{"formula": "Mg5(BO3)3F", "sg": "Pnma", "xc": "r2SCAN", "mean on site force constant (Mg) [N/m]": 178, "mean on site force constant (B) [N/m]": 622, "mean on site force constant (O) [N/m]": 337, "mean on site force constant (F) [N/m]": 138}
{"formula": "Ca2Ir3Ge", "sg": "R-3m", "xc": "r2SCAN", "reflectance (450 nm) [%]": 60, "reflectance (550 nm) [%]": 69, "reflectance (633 nm) [%]": 68, "reflectance (650 nm) [%]": 68}
{"formula": "Bi4AuTe3", "sg": "R-3m", "xc": "r²SCAN+rVV10", "energy of formation [eV/atom]": -0.16}
{"formula": "a-Zn-Ga-Sn-In-O (cation ratio Zn:Ga:Sn:In = 57:22:12:9)", "xc": "r2SCAN", "remark": "a learned potential made the glass", "static dielectric constant": 13.705}
{"formula": "antiperovskite Ca3SnO", "xc": "r2SCAN", "density [g/cm³]": 3.79, "energy above competing phases [meV/atom]": -60, "cohesive energy [eV/atom]": 4.28}
{"formula": "R-3m Sr3P2O8(0001) on R-3c AlF3(0001)", "xc": "r²SCAN+rVV10 with HSE06 band edges", "valence offset (film less substrate) [eV]": 8.64, "conduction offset (film less substrate) [eV]": 5.43}
{"formula": "WMoCr2", "sg": "P4/mmm", "xc": "r2SCAN", "absorption of a small sphere in water (400 to 700 nm) [μm²/μm³]": 8.1, "absorption of a small sphere in water (700 to 1350 nm) [μm²/μm³]": 3.3}
{"formula": "V2O5", "sg": "C2/c", "case": "keeping the Ta2O5 lattice", "xc": "GLLB-SC", "hole mass (harmonic mean over directions) [m_e]": 2.115}
{"formula": "Hf2ZrSnSe8", "sg": "P3m1", "xc": "PET-OMat-S+D3(BJ) (machine-learned potential)", "volume [Å³/atom]": 24.7}
{"formula": "Ba3MnVO8", "sg": "R-3m", "case": "statistically disordered mixed crystal", "xc": "r²SCAN+U", "volume [Å³/atom]": 15.7}
{"formula": "LiTlZnSe2", "sg": "C2/m", "xc": "r2SCAN", "energy above hull [meV/atom]": 24, "cohesive energy [eV/atom]": 2.92, "density [g/cm³]": 5.98, "formation energy with spin-orbit coupling [eV/atom]": -0.851}
{"formula": "α′-Ga2S3", "sg": "Cc", "case": "Sb substituting for S (Sb_{S}) (site 1 of 3), 1-in-24 replacement", "xc": "HSE06", "substitution energy [eV]": 2.39}
{"formula": "ZrTi2Sn", "sg": "Cmcm", "xc": "r2SCAN", "mean Bader basin volume (Zr) [Å³]": 17.8, "mean Bader basin volume (Sn) [Å³]": 31.2}
{"formula": "LaYCu2S4", "sg": "P-3m1", "case": "(11-20) in-plane biaxial strain of +1.5%", "xc": "r2SCAN", "lowest optical phonon at the zone centre (negative if imaginary) [cm⁻¹]": 11.73, "mean electronic relative permittivity": 5.087, "long-wavelength refractive index (mean over directions)": 2.255}
{"formula": "BaHfGe3O9", "sg": "P-6c2", "case": "interstitial H", "xc": "the study of a defect in DD-RSH-CAM (with r²SCAN's lattice and size correction)", "defect's donor level by DD-RSH-CAM, below the conduction-band bottom [eV]": 2.00, "defect's acceptor level by DD-RSH-CAM, above the valence-band top [eV]": 6.01, "defect's deepest level by DD-RSH-CAM, from the nearer band edge [eV]": 2.00, "formation energy of interstitial H⁺ at the valence-band top, from H2 gas, by DD-RSH-CAM [eV]": -4.06}
{"formula": "isoferroplatinum (FePt3)", "xc": "HSE06+D3", "spin moment of Fe [μB]": 3.83, "spin moment of Pt [μB]": 0.57, "measured": "ordered moment 3.3 μB (for Fe, neutron diffraction)"}